DFT results

| formula | symmetry | system | method | remark | maximum zone-center phonon frequency (no LO-TO splitting) [cm^-1] | experimental value |
|---|---|---|---|---|---|---|
| BaYCuTeS2 | Cmcm | - | r²SCAN+rVV10 | has imaginary modes; without LO-TO splitting | 277 | - |
| Sb2Al3P5 | I-4m2 | at a pressure of 3 GPa | PET-OMat-S (machine-learned potential) | without LO-TO splitting | 461 | - |
| WTi2Pt | P4/mmm | - | PBEsol | without LO-TO splitting | 284 | - |
| Ni2CuIn3 | P-3m1 | - | HSE06 | without LO-TO splitting | 177 | - |
| Cu2HgO3 | R-3m | - | PBEsol | without LO-TO splitting | 538 | - |
| AlB4N5 | I-4m2 | - | r2SCAN | without LO-TO splitting | 1212 | - |
| PdGeTeS2 | C2/m | - | r²SCAN+rVV10 | without LO-TO splitting | 404 | - |
| NaAlPH | P6_3mc | at a pressure of 10 GPa | PBEsol | without LO-TO splitting | 1743 | - |
| CdHg3Te4 | I-42m | at a pressure of 2 GPa | r2SCAN | without LO-TO splitting | 160 | - |
| Cs2Al2P2S | C2/m | under biaxial strain of -1% in the (001) plane | r2SCAN | without LO-TO splitting | 448 | - |
| ε-FeSi | P213 | at 12 GPa | r2SCAN | without LO-TO splitting | 522 | FeSi (cubic B20, P213) at ambient pressure: highest zone-centre phonon = 454 cm⁻¹ (single crystal, 4 K, far-infrared reflectivity) |
| Ta2TiCo9 | P-3m1 | -3% biaxial strain in the (0001) plane | PBEsol | without LO-TO splitting | 337 | - |